With r²SCAN, we obtain for VRh4Zn2Ga (space group P4/mmm) a reflectance (λ = 450 nm) of 62 %, a reflectance (λ = 550 nm) of 58 %, a reflectance (λ = 633 nm) of 56 % and a reflectance (λ = 650 nm) of 55 %.
With DD-RSH-CAM, we obtain for the Zn vacancy (V_Zn) in SrCaZnP2 (space group Cmc21) a (2-/2+) level relative to the valence band maximum of 0.31 eV and a (2-/2+) level's depth below the conduction band minimum of 0.91 eV.
With r²SCAN, we obtain for ordered Hg0.2Cd0.8O (space group I4/m) a Cd–O nearest-neighbor distance of 2.32 Å and a Hg–O nearest-neighbor distance of 2.36 Å.
With r²SCAN, we obtain for WPdPt4 (space group Pmmm) a dNN(Pt–Pt) of 2.68 Å, a W–Pt nearest-neighbor distance of 2.72 Å and a dNN(Pd–Pd) of 2.76 Å.
Calculations on TlGaO2 (space group R32) with r2SCAN+rVV10 yield a ΔEf of -1.61 eV/atom.
Calculations on V8CrMo (space group C2/m) (at the lattice parameters of TaV8Mo) with r²SCAN yield a mean nearest-neighbour (NN) spacing of 2.590 Å and a ⟨dNN⟩ (Cr site, 8-fold coordination) of 2.608 Å.
With r2SCAN+DMFT at 600 K with a fixed double counting, we obtain for VSi6C6HS2 (space group P3m1) (double counting: fixed, bands: r2scan, kelvin: 600) a magnetic-ion contribution to the states at the poorer edge of the DMFT gap (0 if there is no gap or a wide band sets it) of 0.00 %.
Calculations on Ti6ZnSn (space group Pm-3) with r²SCAN yield a titanium 3d occupation number per atom of 3.0, a normalized first moment of the occupied Ti 3d projected density of states about EF of -1.28 eV, a zinc 3d occupation number per atom of 9.9, a normalized first moment of the occupied Zn 3d projected density of states about EF of -7.07 eV, a tin 5s occupation number per atom of 1.3 and a normalized first moment of the occupied Sn 5s projected density of states about EF of -8.51 eV.
Calculations on LaAu5 (space group P4/mmm) with GGA-PBEsol yield a ΔEf of -0.31 eV/atom.
With HSE, we obtain for CN (space group Pnnm) (at 4 GPa) a lattice constant a of 3.899 Å, a unit-cell edge length b of 5.235 Å, a c of 2.351 Å, a crystal density of 3.601 g/cm3, a mean nearest-neighbour (NN) spacing of 1.419 Å and a minimum first-shell distance around N of 1.419 Å. In experiments on CN (Pnnm), a = 3.935 Å (single crystal, synchrotron single-crystal XRD, on the paper's own axes).
With r2SCAN with HSE06 band edges, we obtain for an ErAs contact on diamond(111) (remark: this method failed its lab check; 4f levels left out) an electron injection barrier of 3.86 eV and a hole injection barrier of 1.44 eV.
With r2SCAN+rVV10, we obtain for amorphous N0.52Si0.48 (density 2.686 g/cm³) (remark: a learned potential made the glass; this method failed its lab check; its conductivities tend to be low) an AF thermal conductivity at 300 K of 1.21 W/mK and a thermal diffusivity (300 K) of 0.635 mm²/s.
Calculations on Cu2ZrTe2S (space group C2/m) with HSE yield a theoretical band-gap energy of 0.15 eV.
With r²SCAN, we obtain for an Au-for-Ag substitution (Au_Ag) in AgTlO2 (space group R-3m) (11.1% Au substitution) a lattice constant a of 3.430 Å, a c of 19.17 Å, an average of the 2 shortest interatomic distances from the doping site of 2.009 Å and a change in average atomic volume of 0.015 %.
With r2SCAN with spin–orbit coupling, we obtain for negative charge carriers (e⁻) in NaLa2(CO3)3F (space group P-6m2) (remark: The electrons are so heavy that they may hop rather than move in bands, which the calculation assumes) a maximum S²σ/τ at 300 K of 3.4 ×10¹⁰ W/(m K² s), a maximum S²σ/τ at 600 K of 3.5 ×10¹⁰ W/(m K² s) and a maximum S²σ/τ at 900 K of 3.2 ×10¹⁰ W/(m K² s).
With r²SCAN, we obtain for ScHfPt4In2 (space group P-6m2) an average Bader volume of Sc of 10.8 Å³, an average Bader volume of Hf of 13.9 Å³, an average Bader volume of Pt of 22.6 Å³ and an average Bader volume of In of 16.7 Å³.
With HSE06 with spin–orbit coupling, we obtain for hole-type charge carriers in ZnInGaTeSe3 (space group P1) a thermoelectric power (TEP) at 900 K with doping of 1e+18 per cubic centimetre of 658 μV K⁻¹, a thermoelectric power (TEP) at 900 K with doping of 1e+19 per cubic centimetre of 461 μV K⁻¹, a thermoelectric power (TEP) at 900 K with doping of 1e+20 per cubic centimetre of 274 μV K⁻¹ and a thermoelectric power (TEP) at 900 K with doping of 1e+21 per cubic centimetre of 126 μV K⁻¹.
With r2SCAN+rVV10, we obtain for LaYAsS (space group R3m) a ρλ figure of merit along the worst transport axis of 21.1 ×10⁻¹⁶ Ω m².
Calculations on PtAlO4 (space group I41md) with r²SCAN (remark: without LO-TO splitting) yield an ω_max(Γ) of 779 cm⁻¹.
With the study of doping limits (r2SCAN, against HSE06's band edges), we obtain for TlV3O8 (space group P21/m) a p-type pinning energy relative to the VBM of 1.14 eV.
Calculations on Na5Y4Si4O16F (space group I-4) with r²SCAN yield an effective mass of holes in the a–b plane of 19 mₑ and a mh* along c of 5.0 mₑ.
With r²SCAN, we obtain for Ga11O15N (space group P1) an average Bader charge of Ga of 1.96 e, an average Bader charge of O of -1.33 e and an average Bader charge of N of -1.65 e.
With r2SCAN+rVV10, we obtain for amorphous Si0.09As0.21Sb0.4Se0.3 (remark: a learned potential made the glass; this method failed its lab check; its conductivities tend to be low) a κAF at 600 K of 0.147 W/mK.
With r2SCAN+rVV10, we obtain for La4SnSb2Te (space group I-4m2) a ρλ figure of merit along the worst transport axis of 104 ×10⁻¹⁶ Ω m².
Calculations on CaAg2Zn9 (space group R-3m) with r²SCAN yield a Ca 3d projected DOS at the Fermi level (states/eV per Ca atom) of 0.42, an Ag 4d projected DOS at the Fermi level (states/eV per Ag atom) of 0.039 and a Zn 3d projected DOS at the Fermi level (states/eV per Zn atom) of 0.005.
With r2SCAN+rVV10 with HSE06 band edges, we obtain for cubic TiPtGe(110) with an orthorhombic LaYO3(100) overlayer a valence band offset ΔEv (positive if lower in the substrate) of -3.17 eV and a conduction band offset ΔEc (positive if lower in the substrate) of 1.68 eV.
With MS1, we obtain for YScPdCu (space group F-43m) a density of states within about 0.2 eV of the Fermi energy of 0.680 states/eV per atom and a mean magnitude of the group velocity on the Fermi surface of 5.384 10⁵ m/s.
With r2SCAN+rVV10, we obtain for pyrite-type MgTe2 (space group Pa-3) a density of states effective mass for electrons of 0.53 mₑ, a NC (300 K) of 9.6e+18 per cm³, an energy of the next conduction band above the lowest one of 0.90 eV, a mh* of 0.57 mₑ, a valence-band density-of-states effective mass of 3.1 mₑ and an effective density of states in the valence band at 300 K of 1.4e+20 per cm³.
Calculations on CdZn2O3 (space group Cc) with HSE yield a theoretical band-gap energy of 1.72 eV.
With r²SCAN, we obtain for the neutral Si vacancy (V_Si) in Ca3Ir4Si4 (space group I-43m) (Si-rich chemical potentials) an unrelaxed defect formation energy of 4.20 eV and a change in total magnetization of 0.0 μ_B.
With r²SCAN, we obtain for Ta2MoFe (space group Fm-3m) a compression modulus of 220 GPa.
Calculations on Ag2CdSnS4 (space group Ama2) with PBE0 yield a theoretical band-gap energy of 1.77 eV.